Calculated properties

Formula; Symmetry; System; experiment; Theory; Volume [Å³ per atom]
rock-salt CdSe; -; -; CdSe (P63mc): volume 28.05 Å³/atom (diffraction); PBE; 23.5
YGaN2; P-4m2; +0.75% biaxial strain in the (110) plane; -; PET-MAD-S 1.6 (machine-learned potential); 14.6
SO2; No. 41; -; volume 18.45 Å³/atom (143 K, diffraction); rev-vdW-DF2; 17.8
TcLaB2; No. 38; -; -; r2SCAN+rVV10; 16.6
L10 ZnPt; -; at 7.5 GPa; ZnPt (P4/mmm) at ambient pressure: volume 14.40 Å³/atom (diffraction); r2SCAN; 13.7
Ta3Mo; Fm-3m; -; -; PET-OMAD-S (machine-learned potential); 16.9
MoTa2LiH6; No. 12; -; -; r2SCAN; 8.2
In2AlN3; P-3m1; -; -; PBEsol; 11.1
Mo2ZnLi2N4; No. 164; -; -; r2SCAN; 9.3
Pb2Mg4CaGe; No. 166; -; -; r2SCAN; 26.8
SrZn2Sb2; P-3m1; +4.5% biaxial strain in the (0001) plane; unstrained SrZn2Sb2 (P-3m1): volume 27.06 Å³/atom (diffraction); PBE; 29.5
HgKSbSe3; No. 14; -; -; r2SCAN+rVV10; 29.6
VWSi4; P4/mmm; -; -; r2SCAN; 13.0
Co2MgSc3; No. 123; -; -; r2SCAN; 18.4
In2Pd6Si; No. 189; -; -; r2SCAN; 16.0
MgGeN2; No. 166; +1.5% biaxial strain in the (0001) plane; -; PBEsol; 9.7